r2SCAN+rVV10 gives CoPtGa2Te6 in P21/m a ΔEf of -0.33 eV atom⁻¹. r²SCAN predicts that Cu5Rh7 intermetallic in P3m1 has a ΔEf of 0.07 eV atom⁻¹. r²SCAN predicts that the lanthanum platinum nitride La2PtN2 in I4/mmm has a ΔEf of -1.44 eV atom⁻¹. rev-vdW-DF2 predicts that As2Te2S in C2/m has a ΔEf of -0.06 eV atom⁻¹. HSE gives the scandium carbide Sc2C in P-3m1 a ΔEf of -0.56 eV atom⁻¹. r²SCAN predicts that BaIn3Ga in Cmcm has a ΔEf of -0.51 eV atom⁻¹. MS2 gives YbB6 in Pm-3m a ΔEf of -0.41 eV atom⁻¹. rev-vdW-DF2 predicts that the potassium lead fluoride KPb2F5 in I4/mmm has a ΔEf of -2.52 eV atom⁻¹. r2SCAN+rVV10 predicts that Cs10Po4Se in I4/m has a ΔEf of -1.14 eV atom⁻¹. GGA-PBEsol predicts that Hf2Sn in I4/mmm has a ΔEf of -0.37 eV atom⁻¹. r²SCAN gives the barium silver oxide Ba4AgO in Cmcm a ΔEf of -0.99 eV atom⁻¹. r2SCAN+rVV10 predicts that C14H13ClO4 in P-1 has a ΔEf of -0.28 eV atom⁻¹. r²SCAN gives YHfNi2As2 in P63/mmc a ΔEf of -1.09 eV atom⁻¹. r²SCAN gives the lanthanum palladium phosphide LaPdP in P-6m2 a ΔEf of -1.43 eV atom⁻¹. r²SCAN gives ScAg2In4 intermetallic in P4/mmm a ΔEf of -0.24 eV atom⁻¹. MACE-MPA-0+D3(BJ) (machine-learned potential) gives ordered Sn0.5Ge0.5Se2 in I-4 (1 + 1 superlattice) a ΔEf of -0.30 eV atom⁻¹. r2SCAN+rVV10 predicts that AgSn2SbTe2Se2 in Cmmm has a ΔEf of -0.24 eV atom⁻¹. GGA-PBEsol gives Ta6Pt7 intermetallic in R-3m a ΔEf of -0.46 eV atom⁻¹. r²SCAN gives Mg3In2Al intermetallic in Cmmm a ΔEf of -0.07 eV atom⁻¹. HSE predicts that the scandium hafnium arsenide ScHf2As in Cmcm has a ΔEf of -0.73 eV atom⁻¹. LDA predicts that the gadolinium scandium sulfide GdScS3 in Pnma has a ΔEf of -2.12 eV atom⁻¹. r²SCAN predicts that Pb3BiNiNb3O13 in P1 has a ΔEf of -2.12 eV atom⁻¹. r²SCAN gives the calcium magnesium cadmium fluoride CaMgCdF6 in P42nm a ΔEf of -3.47 eV atom⁻¹. PET-OMat-S (machine-learned potential) predicts that Rb2ZrCl6 in P-3m1 has a ΔEf of -2.15 eV atom⁻¹. r2SCAN+rVV10 predicts that CsCl-type CsBr in Pm-3m has a ΔEf of -2.06 eV atom⁻¹. In the lab, CsBr (Pm-3m) shows a formation enthalpy of -405.8 kJ/mol, or -2.103 eV/atom (298.15 K, evaluated thermochemical data). r2SCAN+rVV10 predicts that the lanthanum aluminum antimonide La2AlSb4 in P-4m2 has a ΔEf of -0.92 eV atom⁻¹. SevenNet-l3i5 (machine-learned potential) predicts that Lu4O4HF3 in Pm has a ΔEf of -3.51 eV atom⁻¹. r²SCAN gives ordered Ta2In0.5Ga0.5C in P-6m2 a ΔEf of -0.52 eV atom⁻¹. optB88-vdW gives Fe2BiNbO6 in R3 (remark: doubtful: it includes the strain energy of another functional's geometry) a ΔEf of -1.81 eV atom⁻¹. r²SCAN gives the manganese iron boride Mn2FeB2 in P4/mbm a ΔEf of -0.34 eV atom⁻¹. GGA-PBEsol predicts that CsRbBr2F4 in R-3m has a ΔEf of -1.81 eV atom⁻¹. r²SCAN gives the zirconium tungsten boride Zr2WB6 in P6/mmm a ΔEf of -0.73 eV atom⁻¹.